Computed values

[r2SCAN meta-GGA] Cu2AsO4 [I-42m, #121]: volume per atom = 12.4 Å^3/atom
[GGA-PBEsol] YZrB4 [P6/mmm]: resistivity ρ at 300 K = 8.4 μΩ·cm
[r2SCAN meta-GGA] rock-salt titanium carbide [Fm-3m, #225]: bulk modulus K = 264 GPa; vs experimental value: bulk modulus = 240 GPa
[PET-OMAD-S (machine-learned potential)] RuCoGa2 [P4/mmm, #123]: elastic stiffness coefficient c44 = 104.5 GPa, VRH Poisson's ratio = 0.301, longitudinal sound velocity vl (polycrystalline) = 5.553 km/s, vt (polycrystal) = 2.960 km/s, θD from elastic constants = 424.7 K
[r2SCAN meta-GGA] K2PtH4 [P4_2/mnm, #136]: optical dielectric constant calculated with r2SCAN = 2.82
[r2SCAN meta-GGA] Ta2ReCoP2 [Pmc2_1, #26]: magnetic moment per atom = 0.00 μB/atom
[r²SCAN+rVV10] K3BiS3 [P2_13, #198]: magnetic moment per atom = 0.00 μB/atom
[r²SCAN+rVV10] Tl3(SO4)F [P-43m, #215]: magnetic moment per atom = 0.00 μB/atom